First-principles data

r²SCAN+rVV10 run on Cu2SbSe3 (space group C2/m, monoclinic) finished: N(E_F) = 0.55 per eV per atom
r2SCAN meta-GGA run on BaMg2OsH8 (space group P42/mmc) finished: mean atomic volume = 11.1 Å^3/atom [lab value: volume 11.25 Å³/atom (diffraction)]
r²SCAN+rVV10 shifted to the HSE06 gap run on K2AuP (space group Cmcm, orthorhombic) finished: calculated blueshift of the absorption onset from the bandgap = 0.56 eV, direct absorption onset at α = 10 μm⁻¹ = 2.34 eV, 589 nm absorption coefficient due to k-conserving transitions = 1.6 per μm, ideal solar cell efficiency η (thickness L = 0.5 μm, direct absorption) = 20.5 %
HSE06 hybrid DFT run on SnAs4Se7 (space group P-3m1, trigonal), +1.2% [11-20] uniaxial strain finished: calculated smallest direct gap = 0.578 eV
r2SCAN meta-GGA run on Ac3AlVS7 (space group P6_3, hexagonal) finished: mean atomic volume = 24.6 Å^3/atom
DFT-LDA run on ZnInPS (space group R3m, rhombohedral) finished: calculated smallest direct gap = 0.666 eV
r²SCAN0 run on Ba4SbAsBr2 (space group I-4m2) finished: calculated electronic band gap = 1.97 eV
HSE06 hybrid DFT run on BaLaCoO4 (space group Cm) finished: largest sphere-integrated Co moment magnitude = 2.08 μ_B
DSH run on AgRbBi2S4 (space group C2, monoclinic) finished: calculated electronic band gap = 2.33 eV
r²SCAN+U+rVV10 run on ZnIn2CrCl6 (space group Cm, monoclinic) finished: calculated electronic band gap = 1.71 eV
r2SCAN meta-GGA run on La2Au6In (space group P-3m1, trigonal) finished: N(E_F) = 0.46 per eV per atom
r²SCAN with HSE06 band edges run on Al2Se3 (space group Cc), As on Se's site, site 4a at 0.36 0.41 0.12 (remark: further charges may be stable) finished: ZPL of the conduction-band-to-defect transition (initial charge state 0) = 1.96 eV, lattice relaxation energy for electron capture by the 0 charge state = 0.56 eV, mean phonon energy ħω for electron capture at q = 0 = 32 meV, lower bound on the Huang–Rhys factor S for electron capture in charge state 0 = 17.5, classical electron capture barrier for charge state 0 = 0.89 eV, emission peak energy for radiative electron capture in charge state 0 = 1.41 eV